First-principles data

r2SCAN predicts that GaPdNiTi [#216] has an average volume per atom of 13.8 A^3/atom. r2SCAN+rVV10 gives C10H4N4S4 [P21/c] an average volume per atom of 12.7 A^3/atom. In the lab, C10H4N4S4 (P21/c) shows a volume of 13.06 Å³/atom (291 K, diffraction). r2SCAN predicts that a substitutionally disordered alloy of CaxCr1−xO (x = 0.625) [#225] (remark: The cell didn't keep the structure that is given, since it was strained by 5%, so its values are those of a distorted form) has a crystallographic density Dx of 3.98 g/cc and a (V − V_Vegard)/V_Vegard of 2.7 %. PBEsol+DMFT at 600 K with a fixed double counting predicts that CuNi7 [#225] (double counting: fixed, bands: pbesol, kelvin: 600) has a magnetic-ion share of the DMFT DOS at the gap edge where that share is smaller (0 if gapless or if a wide band sets the gap) of 0.00 %.